Computed values

Q: What does r²SCAN+rVV10 give for Ag2GeSe4Sr (I222, #23)?
A: The ΔE_f is -0.79 eV atom⁻¹.

Task: estimate the r²SCAN result for Mg9Si5 (P63/m, #176).
Answer: ΔE_f -0.13 eV atom⁻¹

Task: estimate the HSE result for amorphous Si91Ti9 oxynitride with 18% N (remark: a learned potential made the glass).
Answer: calculated band gap E_g including band-tail states 3.509 eV

Task: estimate the r²SCAN+rVV10 result for Cd2MgSSe2 (Cmc21, #36).
Answer: elastic stiffness constant C44 13.6 GPa, elastic stiffness constant C55 13.6 GPa and elastic stiffness constant C66 15.2 GPa

Task: estimate the r²SCAN result for AlCo2Y (Pmma, #51).
Answer: net magnetization 0.56 T and spin polarization at the Fermi level -30 %

Q: What does r²SCAN give for Al6NbW (Cmmm, #65)?
A: The volume is 15.3 Å³ per atom.

Q: What does r²SCAN + SOC give for n-type conduction in O2Te (Fdd2, #43)?
A: The Seebeck coefficient (1e+18 cm⁻³ doping, 900 K) is -665 uV/K, the Seebeck coefficient (1e+19 cm⁻³ doping, 900 K) is -468 uV/K, the Seebeck coefficient (1e+20 cm⁻³ doping, 900 K) is -283 uV/K and the Seebeck coefficient (1e+21 cm⁻³ doping, 900 K) is -150 uV/K.

Task: estimate the r²SCAN on a learned potential's paths result for Ag vacancy diffusion in AgAlMg2S4 (I-42m, #121) (ion charge: 1, path: the easiest).
Answer: migration energy barrier 1.35 eV

Q: What does r²SCAN give for P4Ti7 (C2/m, #12)?
A: The ΔE_f is -1.23 eV atom⁻¹.

Q: What does HSE give for Ca2V3O8 (C2/m)?
A: The calculated bandgap is 2.47 eV.

Task: estimate the GGA-PBEsol result for the neutral Si vacancy (site 1 of 5) in GeSi5 (Cc, #9) (72-atom supercell) (remark: doubtful: a label or description may not fit the structure that was computed).
Answer: net spin magnetisation per cell 0.500 Bohr magnetons and highest spin magnetic moment among all atomic sites 0.084 Bohr magnetons

Task: estimate the r²SCAN+U and HSE06 result for Co4Nb2O9 (P-3c1, #165).
Answer: high-frequency dielectric constant 4.83, ionic part of the relative permittivity 13.3, refractive index 2.20, double refraction 0.089, sub-bandgap reflectance 0.140 and α_e 21.9 Å³ per formula unit

Q: What does r²SCAN with HSE06 band edges give for interstitial H in Cs2O9P2U (Pmmn, #59)?
A: The no-phonon line energy for hole trapping by the defect in charge state 0 is 2.95 eV, the reorganisation energy λ for hole capture by a centre of charge 0 is 0.54 eV, the average vibrational quantum for hole capture by a center of charge 0 is 106 meV, the classical nonradiative hole-trapping barrier (defect charge 0 before capture) is 2.72 eV, the E_em (radiative h⁺ capture, initial charge 0) is 2.41 eV and the spectral width of the emission at T = 300 K (h⁺ capture, initial q = 0) is 0.57 eV.

Task: estimate the r²SCAN result for Pt8V (I4/mmm, #139).
Answer: DOS(E_F) 1.00 per eV per atom

Task: estimate the r²SCAN+rVV10 with HSE06 band edges result for Ge(110)/InGaAs2(100) [zincblende (110)].
Answer: VBO (Ge − InGaAs2) 0.381 eV and CBO (Ge − InGaAs2) 0.493 eV

Q: What does r²SCAN0 give for Pb3Y5 (P63/mcm, #193)?
A: The ΔE_f is -0.84 eV atom⁻¹.
Experiment gives it a formation enthalpy of -519 kJ/mol, or -0.672 eV per atom (by direct synthesis calorimetry).

Q: What does r²SCAN+rVV10 give for MgSe4Sn2 (C2/m, #12)?
A: The modulus of elasticity in shear is 25.5 GPa, the Young's modulus is 64.0 GPa, the Poisson's ratio is 0.26, the ρ is 5.48 g/cm³, the hydrostatic bulk modulus is 43.5 GPa and the universal anisotropy index A^U is 0.51.

Task: estimate the PET-MAD-S 1.6 (machine-learned potential) result for As2GaIn3Sb2 (P3m1, #156) (remark: without LO-TO splitting).
Answer: highest Γ-point phonon frequency 240 cm⁻¹

Q: What does r²SCAN give for Fe2Ni (Cmcm, #63) (remark: without LO-TO splitting)?
A: The highest Γ-point phonon frequency is 321 cm⁻¹.

Task: estimate the r²SCAN+rVV10 result for Zn(0001) grown on NiF2(110).
Answer: shortest nearest-neighbor distance across the interface 2.16 Å and interface dipole -1.19 eV

Task: estimate the r²SCAN+U result for Rb3MoF7 (Cm).
Answer: V_zz(Mo) -12.1 ×10²¹ V/m², asymmetry parameter of the electric field gradient at Mo 0.04, unsigned quadrupole coupling constant (QCC) of Mo 6.42 MHz and highest Mo NQR frequency 1.93 MHz

Q: What does r²SCAN shifted to the HSE06 gap give for AcLaN4Np (I4mm, #107)?
A: The real part of the refractive index at 589 nm with the electric field perpendicular to c is 3.29 and the c-axis refractive index at 589 nm is 3.44.

Q: What does PBEsol+D3 give for ordered In0.5Al0.5Sb (R3m, #160)?
A: The calculated E_g (direct) is 0.339 eV.

Q: What does HSE give for Rh2Ta (Cmcm, #63) (lattice parameters set to TaPt2 values)?
A: The average DOS within approximately ±0.2 eV of the Fermi level is 0.563 states/eV per atom.